cobalt(II) hexafluoroantimonate (space group P-1, no. 2); r2SCAN+U+rVV10; hull distance 0.0 meV per atom; theoretical density 4.59 g/cm³; formation energy per atom including spin-orbit coupling -2.451 eV per atom
Mg2Al3VS8 (space group R-3m); HSE; calculated smallest direct band-gap energy Eg,dir 2.38 eV
La5Pd2Pt5 (space group C2/m, no. 12); r²SCAN; CIE L* 73; a* 0.00; color parameter b* 2; chroma C* 2
Nb2Rh9Cu (space group P4/mmm, no. 123); r²SCAN; unscreened Drude plasma frequency ħω_p 4.94 eV; lowest principal unscreened plasma frequency 4.09 eV; lowest-energy plasmon 9.71 eV; −ε1/ε2 at 633 nm 0.18; solar absorptance αs (opaque) 30 %; T_vis of a 10 nm film 10 %
B1 sodium bromide, ε = +2% along [110], all other strain components zero; GGA-PBEsol; effective mass of electrons 0.31 m₀
Mg4RuIrSi2 (space group P-6m2, no. 187); r²SCAN; imaginary part of the dielectric constant due to interband transitions at 3 eV 9.1; imaginary part of the dielectric constant due to interband transitions at 5 eV 9.4
Cd5ZnSSe5 (space group R3, no. 146), biaxially strained by -1% in the (0001) plane; GGA-PBEsol; strain energy 1.537 meV per atom; average in-plane stress (tensile positive) -0.936 GPa
WNi9Ge2 (space group P4/mmm, no. 123); r²SCAN; volume-specific absorption cross-section σ_abs/V of a small sphere in H₂O (400–700 nm) 12 μm²/μm³; volume-specific absorption cross-section σ_abs/V of a small sphere in H₂O (700–1350 nm) 2.7 μm²/μm³
BaZn(SeO3)2 (space group P21/c, no. 14); HSE; calculated smallest direct band-gap energy Eg,dir 5.76 eV; calculated band gap including spin-orbit coupling 5.72 eV [experiment: BaZn(SeO3)2 (phase not stated): optical gap = 3.8 eV (monoclinic)]
zinc blende gallium phosphide (space group F-43m, no. 216); optB88-vdW; formation energy from the elements -0.4 eV per atom [experiment: formation enthalpy = -103.8 kJ/mol (from red phosphorus)]
AgCu2AsTe4 (space group I-42m, no. 121); r2SCAN+rVV10; B0 56 GPa
KYHP3O10 (space group P-1); HSE; calculated band gap 7.5 eV
ScPd5Zn2 (space group I4/mmm, no. 139); r²SCAN; C11 227 GPa; C12 114 GPa; C13 138 GPa; C33 197 GPa; C44 79.4 GPa; C66 71.5 GPa
Ba3Fe2O7 (space group I4/mmm, no. 139); r2SCAN+U; net magnetic moment μ 0.7 μB/atom
Na(NO3)2(O2) (space group P-1, no. 2); HSE; calculated smallest direct band-gap energy Eg,dir 0.77 eV
YbAuAl (space group Pnma, no. 62); r²SCAN; CIE L* 79; a* 4; color parameter b* 0.00; chroma C* 4
platinum ditelluride (space group C2/m, no. 12), nanosheet, 2-layer slab; rVV10; electronic density of states near the Fermi level (within about 0.2 eV) 0.299 states/eV per atom
Mg30ZnCrO32 (space group P4/mmm, no. 123); r2SCAN+U shifted to the HSE06 gap; index of refraction at 589 nm for light polarized perpendicular to the c-axis 1.72; RI at 589 nm (along c) 1.74
Li2Ag3PuO6 (space group C2/m); r²SCAN; averaged Li self-IFC 49 N/m; averaged Ag self-IFC 135 N/m; averaged Pu self-IFC 733 N/m; averaged O self-IFC 169 N/m
Ba2Pt4Ga3Sn (space group P-4m2); r²SCAN; C11 131 GPa; C12 70.8 GPa; C13 76.6 GPa; C33 128 GPa
P63/mmc Co(0001) grown on P4/mmm Ba2Nb5O9(001); r2SCAN+rVV10; interfacial work of separation 1.44 J/m²; shortest interfacial contact distance 2.49 Å; work function of Co minus that of Ba2Nb5O9 2.03 eV
germanium monosulfide (space group P4/m, no. 83); r2SCAN+rVV10; rigidity modulus 8.8 GPa; elastic modulus 22.7 GPa; Poisson coefficient 0.28; theoretical density 3.47 g/cm³; hydrostatic bulk modulus 13.5 GPa; universal anisotropy index A^U 3.5 [experiment: GeS (alpha-SnS type, Pnma): bulk modulus = 40.7 GPa; GeS (amorphous): density = 3.31 g/cm³ (freshly precipitated powder)]
LaTa3O9 (space group Pnma), Mn on Ta's site, site 4a at 0 0 0; r2SCAN with HSE06 band edges (remark: further charges may be stable); number of unpaired spins in charge state 0 2; number of unpaired spins in charge state -1 3; number of unpaired spins in charge state -2 4; number of unpaired spins in charge state -3 5
RbP7 (space group Pbcm, no. 57); r2SCAN+rVV10; formation energy from the elements -0.2 eV per atom
Pd3Cu2Au4 (space group C2/m, no. 12); r²SCAN; DOS(EF) (with SOC) 0.34 per eV per atom
perovskite SrIrO3 (space group Pnma, no. 62); r²SCAN; rigidity modulus 63.7 GPa; elastic modulus 172 GPa; Poisson coefficient 0.35; theoretical density 8.85 g/cm³; hydrostatic bulk modulus 189 GPa; universal anisotropy index A^U 0.61 [experiment: bulk modulus = 187.1 GPa]
Ta3Ru5B2 (space group P4/mbm, no. 127), (110)-oriented surface, B termination above TaRu2; r²SCAN; work function Φ 4.5 eV
HfAu5 (space group Cmmm); GGA-PBEsol (remark: without LO-TO splitting); highest optical phonon frequency at Γ 141 1/cm
SnAs2S2 (space group R-3m); r2SCAN+rVV10; formation energy from the elements -0.3 eV per atom
Fe2Co3Ni (space group Cmmm, no. 65); r²SCAN; B0 202 GPa
Sr6Rh5O15 (space group R32); r²SCAN; mean-field estimate of the ordering temperature 193 K; ΘCW 37 K
LaScGa2 (space group P4/mmm, no. 123); r²SCAN; lowest zone-centre optic mode frequency (negative when imaginary) 83.03 1/cm